Calculated properties

PET-OMAD-S (machine-learned potential) run on MgCdGe2O6 [R3] finished: orientation-averaged linear thermal expansion coefficient αL(300 K) = 7.988 ppm/K, Grüneisen parameter at 300 K = 1.296, heat capacity at constant pressure (300 K) = 188.9 J/(mol K), entropy at 298.15 K = 172.9 J/(mol K)
GGA-PBEsol run on La1 Sn6 Y1 [Fm-3m] finished: orientation-averaged linear thermal expansion coefficient αL(300 K) = 17.90 ppm/K, Grüneisen parameter at 300 K = 2.150, heat capacity at constant pressure (300 K) = 206.16 J/(mol K), entropy at 298.15 K = 383.12 J/(mol K)
r²SCAN, quasi-harmonic to first order, at constant pressure, with the electrons' part, if any run on La1 Ni2 P2 [I4/mmm] finished: CP (r²SCAN, T = 300 K) = 117.5 J/(mol K)
PBEsol, harmonic run on Ba1 Ge2 Rh2 [I4/mmm] finished: edge ratio ν_high/ν_low of the lowest-frequency vibrational band gap calculated with PBEsol (1 if no gap opens) = 1.25, E_ZPE from PBEsol phonons = 29.5 meV per atom, PBEsol vibrational entropy S_vib at 298 K = 176.5 J/(mol K)
self-consistent phonons (a learned potential corrected by r²SCAN, on DFT's structure as the potential relaxed it when warm) run on Ge1 Si9 [I-4m2], temperature: 300 finished: SCPH lattice vibrational free energy at 300 K (r2SCAN-corrected machine-learned force field) = 32.1 meV per atom, SCPH vibrational entropy S_vib at 300 K (r2SCAN-corrected potential) = 201 J/(mol K), temperature above which the structure is dynamically stable by SCPH with a machine-learning potential corrected to r2SCAN = 0.0 K, degree of anharmonicity σ at 300 K from SCPH with a machine-learned potential corrected to r2SCAN, neglecting zero-point vibrations = 0.14
PBEsol, harmonic, at constant volume run on Al1 Ga1 Sc2 [Cmcm] finished: constant-volume heat capacity at 298 K (PBEsol, harmonic approximation) = 92.8 J/(mol K)
PET-OMat, harmonic (on a structure that the potential relaxed and DFT didn't) run on Fe2 O6 Re1 [P42/mnm] finished: upper-to-lower edge frequency ratio of the lowest phonon band gap (machine-learning potential, 1 if no gap) = 1.09, zero-point vibrational energy (ZPVE) from a machine-learning interatomic potential = 62.1 meV per atom, vibrational entropy at 298 K from a machine-learning potential = 177.3 J/(mol K), harmonic vibrational heat capacity at T = 298 K using a machine-learning force field (MLFF) = 177.3 J/(mol K)
PBEsol, harmonic run on F6 Hg1 Tl2 Zn1 [R-3] finished: edge ratio ν_high/ν_low of the lowest-frequency vibrational band gap calculated with PBEsol (1 if no gap opens) = 1, E_ZPE from PBEsol phonons = 28.2 meV per atom, PBEsol vibrational entropy S_vib at 298 K = 417 J/(mol K), constant-volume heat capacity at 298 K (PBEsol, harmonic approximation) = 234 J/(mol K)
GGA-PBEsol run on C4 Si3 W1 [P3m1] finished: lowest zone-centre optic mode frequency (negative when imaginary) = 94.37 cm⁻¹, orientation-averaged linear thermal expansion coefficient αL(300 K) = 1.913 ppm/K, Grüneisen parameter at 300 K = 0.562, heat capacity at constant pressure (300 K) = 123.92 J/(mol K), entropy at 298.15 K = 110.80 J/(mol K)
PBEsol, harmonic run on Cl6 In1 Tl3 [R-3] finished: edge ratio ν_high/ν_low of the lowest-frequency vibrational band gap calculated with PBEsol (1 if no gap opens) = 1.12, E_ZPE from PBEsol phonons = 19.4 meV per atom, PBEsol vibrational entropy S_vib at 298 K = 498 J/(mol K)
PBEsol, harmonic run on Ba1 Ga2 Po4 [I422] finished: PBEsol vibrational entropy S_vib at 298 K = 359.1 J/(mol K), PBEsol-calculated frequency of the lowest-lying cell-doubling phonon (negative for an unstable mode) = 22 cm⁻¹, ω_max(Γ) (PBEsol, no NAC) = 196 cm⁻¹, average phonon frequency (PBEsol) = 89 cm⁻¹, E_ZPE from PBEsol phonons = 16.6 meV per atom, edge ratio ν_high/ν_low of the lowest-frequency vibrational band gap calculated with PBEsol (1 if no gap opens) = 1.41
r²SCAN+rVV10, harmonic run on Au1 Cl2 Li1 [R-3m] finished: upper bound over lower bound of the lowest forbidden phonon frequency range (DFT-r2SCAN, 1 if there is none) = 1.18, zero-point energy (ZPE) calculated with r2SCAN = 34.2 meV per atom, vibrational contribution to the entropy at 298 K using the r²SCAN functional = 146.8 J/(mol K), constant-volume heat capacity at 298 K (r2SCAN, harmonic approximation) = 91.6 J/(mol K)
a learned potential, harmonic, at constant volume, on a structure that the potential relaxed and DFT didn't run on Rb2CuC3 [R3m] finished: harmonic vibrational heat capacity at T = 298 K using a machine-learning force field (MLFF) = 124.2 J/(mol K)
a learned potential, harmonic, on a structure that the potential relaxed and DFT didn't run on Pt2Cu2Zn [I4/mmm] finished: upper-to-lower edge frequency ratio of the lowest phonon band gap (machine-learning potential, 1 if no gap) = 1, zero-point vibrational energy (ZPVE) from a machine-learning interatomic potential = 28.5 meV per atom, vibrational entropy at 298 K from a machine-learning potential = 178.0 J/(mol K)
PET-MAD, anharmonic (SCPH), at 300 K, on a structure that the potential relaxed and DFT didn't run on Al1 Li1 O4 Si1 [I-4], temperature: 300 finished: MLIP-based SCPH volume V at T = 300 K = 11.74 Å³ per atom, lattice vibrational entropy at T = 300 K (SCPH, ML force field) = 94.5 J/(mol K); vs experiment: Al1 Li1 O4 Si1 (Pna21): volume = 11.54 Å³/atom (diffraction); Al1 Li1 O4 Si1 (β-eucryptite): standard entropy = 104 J/(mol K) (298 K)
GGA-PBEsol run on cubic perovskite CsCaF3 finished: lowest zone-centre optic mode frequency (negative when imaginary) = 84.26 cm⁻¹, orientation-averaged linear thermal expansion coefficient αL(300 K) = 17.12 ppm/K, Grüneisen parameter at 300 K = 1.306, heat capacity at constant pressure (300 K) = 116.85 J/(mol K), entropy at 298.15 K = 170.35 J/(mol K)
a learned potential, quasi-harmonic to first order, at constant pressure, on a structure that the potential relaxed and DFT didn't run on Ca1 Cu4 P2 [P42/mnm] finished: MLIP-predicted specific heat at constant pressure at 300 K = 166.6 J/(mol K)
a learned potential, quasi-harmonic to first order, at constant pressure, on a structure that the potential relaxed and DFT didn't run on B1 Mn3 N1 [Cmcm] finished: MLIP-predicted specific heat at constant pressure at 300 K = 99.5 J/(mol K)
PET-OMAD-S (machine-learned potential) run on rock-salt YAs [Fm-3m] finished: orientation-averaged linear thermal expansion coefficient αL(300 K) = 8.859 ppm/K, Grüneisen parameter at 300 K = 1.362, heat capacity at constant pressure (300 K) = 48.10 J/(mol K), entropy at 298.15 K = 68.22 J/(mol K)
GGA-PBEsol run on tetragonal LaC2 [I4/mmm] finished: entropy at 298.15 K = 71.34 J/(mol K); vs experiment: standard entropy = 73 J/(mol K) (tetragonal)
PET-OMAD-S (machine-learned potential) run on Be2TeS [P-4m2] finished: orientation-averaged linear thermal expansion coefficient αL(300 K) = 9.970 ppm/K, Grüneisen parameter at 300 K = 1.184, heat capacity at constant pressure (300 K) = 79.72 J/(mol K), entropy at 298.15 K = 85.28 J/(mol K)
GGA-PBEsol run on fcc Pd, at 6 GPa finished: orientation-averaged linear thermal expansion coefficient αL(300 K) = 8.886 ppm/K, Grüneisen parameter at 300 K = 2.150, heat capacity at constant pressure (300 K) = 25.33 J/(mol K), entropy at 298.15 K = 34.59 J/(mol K); vs experiment: Pd (Fm-3m) at ambient pressure: linear thermal expansion coefficient = 11.7 10⁻⁶/K (cold worked), standard entropy = 37.8 J/(mol K) (298 K); Pd (fcc, Fm-3m) at ambient pressure: Grüneisen parameter = 2.18, heat capacity = 6.21 cal/(mol K)
PET-OMAD-S (machine-learned potential) run on Ga1 Ir1 Li2 [F-43m] finished: lowest zone-centre optic mode frequency (negative when imaginary) = 172.6 cm⁻¹, orientation-averaged linear thermal expansion coefficient αL(300 K) = 12.91 ppm/K, Grüneisen parameter at 300 K = 1.422, heat capacity at constant pressure (300 K) = 87.64 J/(mol K), entropy at 298.15 K = 107.84 J/(mol K)
PBEsol, quasi-harmonic to first order, at constant pressure, with the electrons' part, if any run on Ge1 Ir4 Mg3 [Im-3m] finished: molar heat capacity Cp at 300 K using the PBEsol functional = 186.4 J/(mol K)
a learned potential, harmonic, on a structure that the potential relaxed and DFT didn't run on Ba1 Pb1 Sr1 Zn1 [F-43m], element: Sr finished: upper-to-lower edge frequency ratio of the lowest phonon band gap (machine-learning potential, 1 if no gap) = 1, zero-point vibrational energy (ZPVE) from a machine-learning interatomic potential = 13.9 meV per atom, vibrational entropy at 298 K from a machine-learning potential = 208.8 J/(mol K), Sr-projected average phonon frequency ⟨ω⟩ (ML potential) = 90 cm⁻¹, √⟨u²⟩ per Cartesian direction for Sr at T = 298 K (machine-learned force field) = 0.123 Å
PBEsol+DMFT at 600 K with a fixed double counting run on N1 Sb1 Ti3 [Cmcm] finished: DMFT magnetic-ion character of the band-edge states (lesser of the two edge values, 0 if there is no gap or a broad band defines it) = 0.0 %, electronic heat capacity coefficient by DMFT = 12.5 mJ/(mol K²)
GGA-PBEsol run on Ni2 P2 Y1 [I4/mmm] finished: lowest zone-centre optic mode frequency (negative when imaginary) = 143.9 cm⁻¹, orientation-averaged linear thermal expansion coefficient αL(300 K) = 11.33 ppm/K, Grüneisen parameter at 300 K = 2.013, heat capacity at constant pressure (300 K) = 114.65 J/(mol K), entropy at 298.15 K = 132.50 J/(mol K)
PET-OMat, quasi-harmonic to first order, at constant pressure, on a structure that the potential relaxed and DFT didn't run on BaRhSi3 [I4mm] finished: MLIP-predicted specific heat at constant pressure at 300 K = 117.5 J/(mol K)
a learned potential, harmonic, on a structure that the potential relaxed and DFT didn't run on Be2 Co2 Ni1 Si1 [Cmcm], element: Ni finished: upper-to-lower edge frequency ratio of the lowest phonon band gap (machine-learning potential, 1 if no gap) = 1.1, zero-point vibrational energy (ZPVE) from a machine-learning interatomic potential = 60.9 meV per atom, vibrational entropy at 298 K from a machine-learning potential = 110.4 J/(mol K), Ni-projected average phonon frequency ⟨ω⟩ (ML potential) = 220 cm⁻¹, √⟨u²⟩ per Cartesian direction for Ni at T = 298 K (machine-learned force field) = 0.061 Å
PBEsol, harmonic run on Ag4 Gd1 In1 [F-43m] finished: edge ratio ν_high/ν_low of the lowest-frequency vibrational band gap calculated with PBEsol (1 if no gap opens) = 1.1, E_ZPE from PBEsol phonons = 19.4 meV per atom, PBEsol vibrational entropy S_vib at 298 K = 271.2 J/(mol K)
GGA-PBEsol run on Pd3Rh [Pm-3m] finished: orientation-averaged linear thermal expansion coefficient αL(300 K) = 9.732 ppm/K, Grüneisen parameter at 300 K = 2.268, heat capacity at constant pressure (300 K) = 101.80 J/(mol K), entropy at 298.15 K = 138.88 J/(mol K)
GGA-PBEsol run on Cu3Au-type PtCu3, at 4.5 GPa finished: lowest zone-centre optic mode frequency (negative when imaginary) = 149.5 cm⁻¹, orientation-averaged linear thermal expansion coefficient αL(300 K) = 10.13 ppm/K, Grüneisen parameter at 300 K = 2.040, heat capacity at constant pressure (300 K) = 96.88 J/(mol K), entropy at 298.15 K = 130.92 J/(mol K)